{"compound": "Ca5Al2Si3O14", "space_group": "C2/c", "method": "HSE06 hybrid DFT", "calculated band gap [eV]": 6.59}
{"compound": "InLuO3", "space_group": "P6_3cm, no. 185", "method": "HSE06 hybrid DFT", "calculated band gap [eV]": 3.34}
{"compound": "VCuO3", "space_group": "Im-3, no. 204", "system": "+1.6% (111) biaxial strain", "method": "r2SCAN-L", "calculated band gap [eV]": 0.00}
{"compound": "ZnPbMgSe3", "space_group": "P3m1, no. 156", "method": "DFT-LDA", "remark": "doubtful: the gap is so narrow that the bands may be crossed or inverted", "calculated band gap [eV]": 0.04}
{"compound": "Sn2MgY", "space_group": "I-42m, no. 121", "method": "r2SCAN meta-GGA", "calculated band gap [eV]": 0.00}
{"compound": "C10H10Cl2N2Pd", "space_group": "C2/c, no. 15", "method": "r2SCAN+rVV10", "calculated band gap [eV]": 2.61}
{"compound": "InGa2Te3", "space_group": "C2/m", "method": "HSE06 hybrid DFT", "calculated band gap [eV]": 1.62}
{"compound": "LaF3", "space_group": "P6_3/mmc, no. 194", "system": "ε_[0001] = -2%, uniaxial", "measured": "unstrained LaF3 (P-3c1): band gap 9.7 eV", "method": "GW (G0W0@PBEsol)", "calculated band gap [eV]": 10.69}
{"compound": "HfGaRbBr6", "space_group": "P-31c, no. 163", "method": "HSE06 hybrid DFT", "calculated band gap [eV]": 3.54}
{"compound": "MoZrMg2N4", "space_group": "P2/m, no. 10", "method": "HSE06 hybrid DFT", "calculated band gap [eV]": 0.00}
{"compound": "NpNiAg2O6", "space_group": "R-3, no. 148", "method": "HSE06 hybrid DFT", "calculated band gap [eV]": 0.00}
{"compound": "AgGdSe2", "space_group": "I4_1md, no. 109", "method": "HSE06 hybrid DFT", "calculated band gap [eV]": 1.45}
{"compound": "Ba3Cr2O8", "space_group": "R-3m", "method": "r2SCAN0", "calculated band gap [eV]": 3.31}
{"compound": "Al3BP3As", "space_group": "Pmm2, no. 25", "system": "+1.5% equibiaxial strain in (001), other strain components zero", "method": "DD-RSH-CAM", "calculated band gap [eV]": 1.64}
{"compound": "MoV2O8", "space_group": "Cmm2, no. 35", "system": "ε_[001] = -2%, uniaxial", "method": "DFT-LDA", "calculated band gap [eV]": 0.69}
{"compound": "ordered Mg0.5Hg0.25Zn0.25Se", "space_group": "I-42m, no. 121", "system": "(100) surface, t_film = 5.9 Å", "method": "HSEsol", "calculated band gap [eV]": 1.46}
{"compound": "chalcopyrite ZnGeAs2", "space_group": "I-42d, no. 122", "measured": "band gap 1.15 eV", "method": "HSE06 hybrid DFT", "calculated band gap [eV]": 0.97}
{"compound": "V3ZrB4", "space_group": "Pmm2, no. 25", "system": "cell parameters taken from ZrTa3B4", "method": "GAM", "calculated band gap [eV]": 0.00}
{"compound": "BiGa2Ca6", "space_group": "Immm, no. 71", "method": "r2SCAN meta-GGA", "calculated band gap [eV]": 0.00}
{"compound": "Nb2CdTl4O8", "space_group": "P-4, no. 81", "method": "HSE06 hybrid DFT", "calculated band gap [eV]": 2.73}
{"compound": "BaAg2SiSe2Te2", "space_group": "Fmm2", "system": "+3% uniaxial strain along [001]", "method": "WC", "calculated band gap [eV]": 0.35}
{"compound": "Bi2OS2", "space_group": "Ibam, no. 72", "measured": "Bi2OS2 (P4/nmm): optical gap 0.99 eV (from a Tauc plot that assumes a direct transition, at an unstated temperature, by diffuse reflectance, on a powder)", "method": "HISS+SOC", "remark": "doubtful: the k-points may have missed a band edge, or a crossing of bands", "calculated band gap [eV]": 1.80}
{"compound": "Ta4GaTe4Se4", "space_group": "F-43m, no. 216", "method": "r2SCAN meta-GGA", "calculated band gap [eV]": 0.00}
{"compound": "TiCaSe3", "space_group": "Pm-3m, no. 221", "method": "HSEsol", "calculated band gap [eV]": 0.00}